First-principles data

At the RPBE level, CuGeAsSe(0001) surface in R3m (remark: on the As side of (0001), next to As and Ge) shows a barrier to splitting gaseous O2 in RPBE of 1.50 eV. At the r2SCAN+U level, Zn2CrWO6 in P21/c shows an energy of formation of -1.96 eV per atom. According to r2SCAN+rVV10, ordered Hg0.25Cd0.75Br2 in R-3m has an electron mass (in the ab plane) of 0.38 m_e and an electron mass (along c) of 0.43 m_e. According to r2SCAN+rVV10, Ti2VS6 in P-1 has a field gradient Vzz (V) of -4.41 ×10²¹ V/m², a field gradient's asymmetry (V) of 0.25, a quadrupole coupling size (V) of 5.54 MHz and a highest NQR line (V) of 1.18 MHz. At the PBEsol level, Sr2NiO3F in P4/nmm shows an energy of formation of -2.40 eV per atom. At the HSE06 level, α-NiMoO4 in C2/m (+2.4% biaxial (100) strain at constant perpendicular cell length) shows a largest spin moment on one atom of 1.761 μB, an energy relative to the unstrained cell of 13.10 meV/atom and a mean in-plane stress, positive in tension of 6.675 GPa. In the lab, unstrained NiMoO4 (C2/m) shows an ordered moment of 1.45 μB (for Ni, 1.5 K, neutron powder diffraction). According to r2SCAN+rVV10, ordered Sr3As1.5P0.5 in P21/c has an electrons per atom (filled shells, As 4s) of 1.8, a band centre from the valence band top (filled shells, As 4s) of -8.85 eV, an electrons per atom (filled shells, As 4p) of 4.9, a band centre from the valence band top (filled shells, As 4p) of -0.75 eV, an electrons per atom (filled shells, P 3p) of 5.0 and a band centre from the valence band top (filled shells, P 3p) of -0.90 eV. According to r²SCAN, the GaN (0001)/NbO interface has an interface energy of -1.18 J/m².